| crystal | space group | case | functional | remark | result | expt. |
|---|---|---|---|---|---|---|
| Bi2Se3 | R-3c | - | HSEsol | - | calculated bandgap 1.15 eV | Bi2Se3 (tetradymite, R-3m): band gap 0.27 eV (298 K) |
| Ta<sub>9</sub>Ir<sub>2</sub>S<sub>6</sub> | P-62m | - | r2SCAN | - | real part of the dielectric function at 633 nm 6.3; ε<sub>2</sub> at 633 nm 22 | - |
| Co<sub>2</sub>CdTlCl<sub>8</sub> | P-1 | - | r²SCAN+U+rVV10 | - | thallium electric field gradient (V<sub>zz</sub>) 2.26 ×10²¹ V/m²; asymmetry parameter of the electric field gradient at Tl 0.81; cadmium electric field gradient (V<sub>zz</sub>) 1.48 ×10²¹ V/m²; asymmetry parameter of the electric field gradient at Cd 0.82; cobalt electric field gradient (V<sub>zz</sub>) -5.41 ×10²¹ V/m²; asymmetry parameter of the electric field gradient at Co 0.26 | - |
| CrRbH<sub>2</sub>F<sub>6</sub> | C2/c | - | r²SCAN+U+rVV10 | - | hole effective mass along [001] 6.2 mₑ | - |
| beta-Ga<sub>2</sub>O<sub>3</sub> | - | defect pair of In replacing Ga and N replacing O | HSE06 | - | metastable E(3+/2+) - E<sub>VBM</sub> 0.64 eV; metastable E<sub>CBM</sub> - E(3+/2+) 3.55 eV; metastable E(2+/+) - E<sub>VBM</sub> 0.35 eV; metastable E<sub>CBM</sub> - E(2+/+) 3.83 eV | - |
| Co<sub>4</sub>Y<sub>2</sub>Ge<sub>3</sub>P | P4mm | - | r2SCAN | - | magnetic moment 0.15 μB per atom | - |
| ScCu2Al | Fm-3m | (110) surface, ending in ScCu2Al over ScCu2Al | r2SCAN | - | surface energy 1.60 J m-2 | - |
| GaCuLa<sub>2</sub>Se<sub>5</sub> | Cmc2<sub>1</sub> | Mg replacing La, 4a site at x = 0, y = 0.12, z = 0, growth conditions giving the lowest defect formation energy | r²SCAN+rVV10 with HSE06 band edges | - | formation energy at the VBM for charge state 0 2.01 eV; formation energy at the VBM for charge state -1 2.04 eV | - |
| Li<sub>14</sub>P<sub>2</sub>O<sub>3</sub>N<sub>6</sub> | P-3 | absolute temperature 300 K | r2SCAN | - | 50% thermal conductivity accumulation frequency 114 1/cm; 90% thermal conductivity accumulation frequency 217 1/cm | - |
| SrSc2F8 | C2/m | self-trapped electron | r2SCAN | - | self-trapping energy 1.24 eV; E<sub>c</sub> − E<sub>t</sub> 2.77 eV; lattice distortion energy 1.53 eV; activation energy for hopping 0.42 eV | - |
| La3IrNi2Sn3 | P-62m | - | PBEsol | - | enthalpy of formation -0.71 eV per atom | - |
| Na2ZnSn2S6 | Fdd2 | - | revPBE+D3 | - | a-axis lattice constant 12.914 Å; cell length b 23.168 Å; c 7.153 Å | a = 12.951, b = 23.58, c = 7.285 Å (293 K, diffraction, on the paper's own axes) |
| PdCaSb<sub>2</sub> | Cmcm | - | r²SCAN+rVV10 | - | calcium electric field gradient (V<sub>zz</sub>) -0.46 ×10²¹ V/m²; asymmetry parameter of the electric field gradient at Ca 0.83; unsigned quadrupole coupling constant (QCC) of Ca 0.452 MHz; highest zero-field quadrupole resonance frequency of the Ca nuclei 0.090 MHz; palladium electric field gradient (V<sub>zz</sub>) 4.05 ×10²¹ V/m²; asymmetry parameter of the electric field gradient at Pd 0.21 | - |
| LiAsF<sub>6</sub>·3H<sub>2</sub>O | P6<sub>3</sub>mc | n-type carriers | r²SCAN+SOC | - | maximum power factor divided by relaxation time at 300 K 3.9 ×10¹⁰ W/(m K² s); maximum power factor divided by relaxation time at 600 K 9.9 ×10¹⁰ W/(m K² s); maximum power factor divided by relaxation time at 900 K 15 ×10¹⁰ W/(m K² s) | - |
| Cu3MgCo4O12 | Im-3 | - | r²SCAN+U | - | partial DOS of Cu 3d states at E<sub>F</sub> per eV and Cu atom 0.019; partial DOS of Co 3d states at E<sub>F</sub> per eV and Co atom 0.53; partial DOS of O 2p states at E<sub>F</sub> per eV and O atom 0.39 | - |
| cubic Cu2Se | Fm-3m | - | r2SCAN | - | enthalpy of formation -0.03 eV per atom | formation enthalpy -55 kJ/mol, or -0.19 eV/atom (α cubic) |
| CaSrNCl | P-3m1 | - | SG4 | - | lowest zone-center optical phonon frequency (negative if imaginary) 51.54 1/cm; mean electronic dielectric constant ε<sub>∞</sub> 4.787; isotropically averaged refractive index n(λ → ∞) 2.188; birefringence Δn (n<sub>e</sub> − n<sub>o</sub>) -0.102 | - |
| CuAuSb<sub>2</sub>O<sub>2</sub>Se<sub>2</sub> | P-4m2 | - | WC | - | average DOS within approximately ±0.2 eV of the Fermi level 0.071 states/eV per atom | - |
| RuNiY<sub>2</sub>O<sub>6</sub> | P2<sub>1</sub>/c | absolute temperature 300 K | r²SCAN+U | - | ω at 50% κ<sub>ph</sub> accumulation (100 nm grains) 84 1/cm; ω at 90% κ<sub>ph</sub> accumulation (100 nm grains) 253 1/cm | - |
| TaLiO<sub>2</sub> | Cm | - | r²SCANh | - | calculated direct gap E<sub>g</sub>^dir 1.72 eV; theoretical density 9.34 g cm⁻³; E<sub>compound</sub> − E<sub>competing</sub> phases 232 meV atom⁻¹ | - |
| AgNi<sub>2</sub>Ti<sub>2</sub> | P4/mbm | - | r2SCAN | - | average DOS within approximately ±0.4 eV of the Fermi level 0.747 states/eV per atom | - |
| Pnma GeSe(100) on Cmce P(010) | - | - | r²SCAN+rVV10 | - | work of separation W<sub>sep</sub> 0.395 J m-2; shortest interfacial contact distance 3.47 Å; dipole-induced potential shift at the interface -0.0595 eV | - |
| ZnHf<sub>3</sub> | Pm-3m | - | r2SCAN | - | bare plasma frequency ω<sub>pl</sub> 3.22 eV; root-mean-square Fermi velocity 3.72 ×10⁵ m/s; ρ·λ 19.9 ×10⁻¹⁶ Ω m² | - |
| GaPtBiO<sub>6</sub> | P-31c | - | r2SCAN | - | Ga 4s electron count per atom (filled states) 0.5; Ga 4s-band center vs. E<sub>F</sub> (occupied states) -6.32 eV; Ga 4p electron count per atom (filled states) 0.7; Ga 4p-band center vs. E<sub>F</sub> (occupied states) -4.66 eV; O 2p electron count per atom (filled states) 4.9; O 2p-band center vs. E<sub>F</sub> (occupied states) -3.48 eV | - |
| P | R-3m | at 2 GPa | DD-r²SCANH | - | calculated bandgap 2.70 eV | P (black phosphorus (orthorhombic), Cmce) at ambient pressure: band gap 0.33 eV (4.4 K, scanning tunneling spectroscopy) |
| ordered Sr<sub>0.5</sub>Ca<sub>0.5</sub>O | I4<sub>1</sub>/amd | vacant Sr site, at the allowed chemical potentials that minimize its formation energy | r²SCAN with HSE06 band edges | - | formation energy ΔE<sub>f</sub> with the Fermi level at the center of the bandgap 0.55 eV | - |
| AlZnLa | C2/m | (110) surface plane, 7.9 Å thin film | PBEsol | - | calculated bandgap 0.00 eV | - |
| Cu<sub>2</sub>VO<sub>7</sub>As | Cm | - | r2SCAN | without LO-TO splitting | highest phonon wavenumber at q = 0 (without LO–TO splitting) 963 1/cm | - |
| Pd2GaSb | P21/c | - | r2SCAN | - | total DOS at the Fermi energy calculated with SOC 0.29 per eV per atom | - |
| Cu2VS4 | P-42m | +2.4% biaxial strain in the (001) plane, other dimensions held | r²SCAN+D3(BJ) | - | lowest zone-center optical phonon frequency (negative if imaginary) 83.36 1/cm | - |
| A15 V<sub>3</sub>Ge | - | - | PBEsol+DMFT | - | calculated bandgap 0.00 eV | band gap 0 eV (A15, a metal, no gap) |
| Ti5CrRh4 | P4/mmm | (110) surface, 4.2 Å film | PBEsol | doubtful | average DOS within approximately ±0.2 eV of the Fermi level 1.171 states/eV per atom | - |